DFT-HSE06 run on Cu2CdSnTe4 [I-42m], Pb substituting for Cd, 1 in 4 finished: calculated max. energy gap near EF = 0.261 eV, calculated E_gap (HOMO-LUMO) = 0.245 eV, M_tot per cell = 0.000 μB, largest local magnetic moment (spin contribution) = 0.000 μB
DFT-HSE06 run on Pb7S2Se2Te3 [C2/m], neutral Pb vacancy (site 1 of 4), 42-atom cell finished: calculated max. energy gap near EF = 1.056 eV, calculated E_gap (HOMO-LUMO) = 0.000 eV
DFT-HSE06 run on Pb3 Se4 Sn2 Te1 [Cm, no. 8], neutral Pb_Sn center (next to 6 Se), supercell size: 30 atoms finished: calculated max. energy gap near EF = 0.662 eV, calculated E_gap (HOMO-LUMO) = 0.662 eV
DFT-HSE06 run on scheelite-type ScVO4 [I41/a], Se substituting for V, 1 in 8 (remark: doubtful) finished: calculated max. energy gap near EF = 1.870 eV [observed: undoped ScVO4 (I41/amd): optical gap = 3.49 eV (77 K, lowest band of the luminescence excitation spectrum)]
DFT-HSE06 run on Mg2AgGaTe4 [I-42m] finished: calculated max. energy gap near EF = 2.119 eV, calculated E_gap (HOMO-LUMO) = 2.119 eV
DFT-HSE06 run on Mo1 Re1 S4, freestanding sheet (remark: doubtful) finished: calculated max. energy gap near EF = 1.012 eV
DFT-PBEsol run on Bi2 Na1 O6 Sc1 [R3, no. 146] finished: calculated max. energy gap near EF = 2.098 eV, calculated E_gap (HOMO-LUMO) = 0.743 eV
r2SCAN+rVV10 run on Mn2 O7 P1 V1 [Cm, no. 8], Fe_Mn center, 1-in-8 replacement finished: calculated max. energy gap near EF = 0.763 eV, calculated E_gap (HOMO-LUMO) = 0.066 eV
RS-DDH run on monoclinic tungsten trioxide [P21/c, no. 14] finished: calculated max. energy gap near EF = 3.306 eV, calculated E_gap (HOMO-LUMO) = 3.306 eV [observed: band gap = 2.7 eV (indirect)]
rVV10 run on Mo1 S1 Se3 W1 [Pmm2, no. 25] finished: calculated max. energy gap near EF = 0.837 eV, calculated E_gap (HOMO-LUMO) = 0.837 eV
rVV10 run on Ge8 S1 Se7 [Cm, no. 8], Bi_Se center (site 1 of 5), 1-in-14 replacement finished: calculated max. energy gap near EF = 0.540 eV, calculated E_gap (HOMO-LUMO) = 0.000 eV
M06-SX run on AlHfNbO6 [P42nm] finished: calculated max. energy gap near EF = 4.684 eV, calculated E_gap (HOMO-LUMO) = 4.684 eV
r2SCAN+D4 run on Cd2 Mg1 S1 Te2 [Cm, no. 8], Sb_Te center (next to 2 Cd and 2 Mg), 1-in-12 replacement finished: calculated max. energy gap near EF = 1.221 eV, calculated E_gap (HOMO-LUMO) = 0.000 eV
r2SCAN+SOC run on LuBiO3 [R3c], Sb substituting for Bi, 12.5% Sb finished: calculated max. energy gap near EF = 3.188 eV, calculated E_gap (HOMO-LUMO) = 3.188 eV
WC run on silver lanthanum molybdate [I-4, no. 82] finished: calculated max. energy gap near EF = 2.626 eV, calculated E_gap (HOMO-LUMO) = 2.626 eV
DFT-r2SCAN run on Cd4 Hg3 S6 Se1 [P1, no. 1], Sb_S center (site 6 of 6), 1-in-12 replacement finished: calculated max. energy gap near EF = 0.236 eV, calculated E_gap (HOMO-LUMO) = 0.000 eV
DFT-HSE06 run on thortveitite-type yttrium disilicate, Hf_Y center, 1-in-6 replacement finished: calculated max. energy gap near EF = 5.303 eV, calculated E_gap (HOMO-LUMO) = 1.012 eV, M_tot per cell = 1 μB, largest local magnetic moment (spin contribution) = 0.595 μB
DFT (LDA) run on Hg1 Te2 Zn1 [P1, no. 1], neutral Vac_Te center (site 2 of 6), supercell size: 24 atoms finished: calculated max. energy gap near EF = 0.430 eV, calculated E_gap (HOMO-LUMO) = 0.430 eV
DFT-HSE06 run on Al3 As6 In4 Sb1 [Cm, no. 8], Zn_In center (site 1 of 4), 1-in-12 replacement finished: calculated max. energy gap near EF = 0.847 eV, calculated E_gap (HOMO-LUMO) = 0.000 eV
DFT-HSE06 run on lead hafnate [P-1, no. 2], F_O center (next to 3 Hf), 1-in-18 replacement finished: calculated max. energy gap near EF = 3.151 eV, calculated E_gap (HOMO-LUMO) = 0.000 eV [observed: undoped PbHfO3 (perovskite, Pbam): band gap = 3.4 eV (optical measurement)]
BEEF-vdW run on Sr4IrO6 [R-3c], Pb substituting for Ir, 1 in 4 finished: calculated max. energy gap near EF = 1.206 eV, calculated E_gap (HOMO-LUMO) = 0.000 eV
DD-RSH-CAM run on CuInCl4 [I-4], neutral In-on-Cu antisite, 30-atom cell finished: calculated max. energy gap near EF = 3.916 eV, calculated E_gap (HOMO-LUMO) = 3.916 eV
EV93 run on Cl1 H2 Hg1 N1 [Pmma, no. 51] finished: calculated max. energy gap near EF = 2.798 eV, calculated E_gap (HOMO-LUMO) = 2.798 eV
HSE12 run on calcium orthostannate [Pbam, no. 55] finished: calculated max. energy gap near EF = 5.006 eV, calculated E_gap (HOMO-LUMO) = 5.006 eV [observed: band gap = 5.05 eV]
r2SCAN+rVV10 run on LiLuNiSn [F-43m] finished: calculated max. energy gap near EF = 0.506 eV, calculated E_gap (HOMO-LUMO) = 0.506 eV
DFT-r2SCAN run on Ga1 In3 P4 [P-4m2, no. 115] finished: calculated max. energy gap near EF = 1.157 eV, calculated E_gap (HOMO-LUMO) = 1.157 eV [observed: In0.75Ga0.25P (P63mc): band gap = 1.6 eV (nanostructure, 10 K, photoluminescence assigned to band-to-band emission)]
vdW-DF-C09 run on In1 Mn2 O6 Ta1 [R3, no. 146], Tl_In center, 1-in-4 replacement finished: calculated max. energy gap near EF = 0.414 eV, calculated E_gap (HOMO-LUMO) = 0.414 eV
HISS run on tin sesquisulfide, freestanding sheet finished: calculated max. energy gap near EF = 2.039 eV, calculated E_gap (HOMO-LUMO) = 2.039 eV
DFT-HSE06 run on InAl3P4 [R3m] finished: calculated max. energy gap near EF = 1.849 eV, calculated E_gap (HOMO-LUMO) = 1.849 eV
DFT-HSE06 run on Cd2 S6 Te1 Zn5 [R3m, no. 160], neutral Cu_i center, supercell size: 42 atoms finished: calculated max. energy gap near EF = 1.300 eV, calculated E_gap (HOMO-LUMO) = 0.000 eV
DFT-HSE06 run on Al1 Ge1 La1 O5 [C2/c, no. 15], neutral Vac_O center (next to 2 Al), supercell size: 32 atoms finished: calculated max. energy gap near EF = 3.057 eV, calculated E_gap (HOMO-LUMO) = 2.413 eV
DFT-HSE06 run on yttrium scandate [Pnma, no. 62], Ti_Sc center, 1-in-8 replacement finished: calculated max. energy gap near EF = 3.062 eV, calculated E_gap (HOMO-LUMO) = 2.624 eV, M_tot per cell = 1 μB, largest local magnetic moment (spin contribution) = 0.734 μB [observed: YScO3 (amorphous): band gap = 6.0 eV (film)]